Task: estimate the DFT (PBE) result for Ba₂OSe in #123.
Answer: volume 30.4 Å³/atom

Task: estimate the r2SCAN meta-GGA result for Cu2HfTe3 in C2/m.
Answer: volume 25.6 Å³/atom
Experiment gives it a volume of 24.42 Å³/atom (diffraction).

Q: What does PET-MAD-S 1.6+D3(BJ) (machine-learned potential) give for rocksalt strontium sulfide (ε_[111] = +1.2%, uniaxial)?
A: The volume is 27.3 Å³/atom.
In experiments on unstrained SrS (Fm-3m), the volume is 27.27 Å³/atom (diffraction).

Task: estimate the MS2 result for KI in Fm-3m (at 3 GPa).
Answer: volume 37.8 Å³/atom
When KI (Fm-3m) at ambient pressure is measured, the volume is 44.09 Å³/atom (diffraction).

Task: estimate the PET-OMAD-S (machine-learned potential) result for half-Heusler AgAsMg.
Answer: volume 19.8 Å³/atom
In the lab, it shows a volume of 20.25 Å³/atom (diffraction).

Q: What does vdW-DF2 give for Ga₃Ni₂ in #164?
A: The volume is 15.9 Å³/atom.
In experiments on it, the volume is 13.89 Å³/atom (diffraction).

Task: estimate the HSE06 hybrid DFT result for GaO₆SbSr₂ in #146.
Answer: volume 13.8 Å³/atom

Q: What does r2SCAN+rVV10 give for CrNiS₂ in #160?
A: The volume is 15.4 Å³/atom.